Simulation summary

r²SCAN gives Ir₂ZnAl (space group Pm3̄m, No. 221) an energy per atom referenced to the Fm3̄m atomic arrangement of -7.101 meV per atom.

r²SCAN+rVV10 gives C₁₄H₁₄O₆ (space group P1̄, No. 2) a convex hull distance ΔE_hull of 226 meV per atom, a cohesive energy per atom of 5.00 eV/atom and a density of 1.53 g/cc.

r²SCAN+rVV10 gives Mo₃Se₂S₄ (space group P3m1, No. 156) a calculated VBM–CBM gap of 0.8 eV.

HSE06 + spin-orbit coupling predicts that half-Heusler YPdSb has an undoped Seebeck coefficient α at room temperature (scattering rate ∝ DOS) of 551 uV/K, an undoped Seebeck coefficient α at 600 K (scattering rate ∝ DOS) of 284 uV/K and an undoped Seebeck coefficient α at 900 K (scattering rate ∝ DOS) of 197 uV/K.

r²SCAN+rVV10 with HSE06 band edges gives Se_Cl in WO₂Cl₂ (space group Pmc2₁, No. 26) (remark: further charges may be stable) a spectral width of the emission at room temperature (h⁺ capture, initial q = -1) of 0.53 eV.

r²SCAN+rVV10 gives Pb₂InI₅ (space group I4/mcm, No. 140) an electron DOS mass m_de of 1.0 m_0, a CB effective density of states at room temperature of 2.5e+19 cm^-3, a splitting between the lowest and second-lowest conduction bands of 0.44 eV, a m_h of 0.85 m_0, a hole DOS mass m_dh of 1.2 m_0 and a N_V (300 K) of 3.3e+19 cm^-3.

r²SCAN gives Na₂AgAuTe₂ (space group P6̄m2, No. 187) a cell volume per atom of 27 Å3/atom.

r²SCAN+U predicts that a random alloy of YCr0.25Mn0.75O3 (space group Pnma) has a cell volume per atom of 11 Å3/atom.

r²SCAN gives CaRh₂B₂ (space group Fddd, No. 70) a formation energy of -0.7 eV/atom.

r²SCAN gives Sr₂Ni₅Cu₁₂ (space group R3̄m, No. 166) a density of states at the Fermi level of 0.44 per eV per atom.

r²SCAN predicts that EuRh2 (space group Fd-3m) has a rigidity modulus of 47.6 GPa, a Young's modulus of elasticity of 128 GPa, a transverse contraction ratio of 0.34, a density of 10.9 g/cc, a bulk modulus under hydrostatic loading of 137 GPa and a universal anisotropy index (5G_V/G_R + K_V/K_R − 6) of 0.19.

r²SCAN + spin-orbit coupling predicts that Sr₃Al₂Si₂ (space group Immm, No. 71) (remark: The undoped crystal's own electrons and holes change the coefficient by 10 μV/K or more up to 10²¹ per cm³ at 300 K, up to 10²¹ at 600 K and up to 10²¹ at 900 K, and the second set's often at heavier doping and lower temperature too. Those values, of which some even have their sign reversed, hang on the overlap, and on giving electrons and holes the same relaxation time. r2SCAN can close a real gap. HSE06 gives these bands no gap) has an intrinsic a-axis thermopower at room temperature of -9 uV/K, an intrinsic a-axis thermopower at 600 K of -18 uV/K, an intrinsic a-axis thermopower at 900 K of -25 uV/K, a b-axis Seebeck coefficient α_b (undoped, T = 600 K) of 14 uV/K and a b-axis Seebeck coefficient α_b (undoped, T = 900 K) of 16 uV/K.

r²SCAN+U gives ZnCoPdO₄ (space group Imma, No. 74) a bulk modulus of 170 GPa.

r²SCAN predicts that Rb₂CdO₂ (space group Ibam, No. 72) (fixed Rb₂ZnO₂ cell) (remark: without LO-TO splitting) has a highest optical phonon frequency at Γ of 494 cm^-1.

PBEsol predicts that HfTaZr (space group P4/nmm, No. 129) has a DOS within ~0.2 eV of E_F of 1.613 states/eV per atom and an E − E(P3m1) of 15.71 meV per atom.

HSE06 gives Li₂BaSbP (space group I4mm, No. 107) a calculated minimum direct band gap of 0.888 eV.

In the lab, Zr5Pb3 (P63/mcm) shows a = 8.529, c = 5.852 Å (diffraction). vdW-DF3-opt2 predicts that Zr₅Pb₃ (space group P6₃/mcm, No. 193) has a length of lattice vector a of 8.594 angstrom and a c lattice constant of 5.828 angstrom.

r²SCAN with HSE06's shift predicts that amorphous Si64P18Ti18 oxide (remark: a learned potential made the glass) has a calculated Tauc gap energy E_T of 4.791 eV and a refractive index at 633 nm of 1.605.

HSE06 predicts that C₁₆H₁₇NO₅ (space group P1̄, No. 2) has a calculated VBM–CBM gap of 3.5 eV.

r²SCAN predicts that LiMoO2(AsO4) (space group P21) has a formation energy of -1.9 eV/atom.

PBEsol+D3(BJ) gives MgZn2F6 (space group P-31m) (at 8 GPa) a cell volume per atom of 10 Å3/atom.

r²SCAN + spin-orbit coupling predicts that hole-type charge carriers in Cs₂(N₃)Br (space group P4/mbm, No. 127) has a S at carrier concentration 1e+18 cm⁻³ and T = 900 K of 773 uV/K, a S at carrier concentration 1e+19 cm⁻³ and T = 900 K of 574 uV/K, a S at carrier concentration 1e+20 cm⁻³ and T = 900 K of 376 uV/K and a S at carrier concentration 1e+21 cm⁻³ and T = 900 K of 181 uV/K.

HSE06 + spin-orbit coupling gives hole-type charge carriers in LiBaB₃S₆ (space group Cc, No. 9) a S at carrier concentration 1e+18 cm⁻³ and T = 600 K of 724 uV/K, a S at carrier concentration 1e+19 cm⁻³ and T = 600 K of 526 uV/K, a S at carrier concentration 1e+20 cm⁻³ and T = 600 K of 328 uV/K and a S at carrier concentration 1e+21 cm⁻³ and T = 600 K of 133 uV/K.

r²SCAN+U+rVV10 gives Li₂SnVBr₆ (space group R3, No. 146) a m_n* parallel to the (001) plane of 2.2 m_0 and a m_e* along c of 3.1 m_0.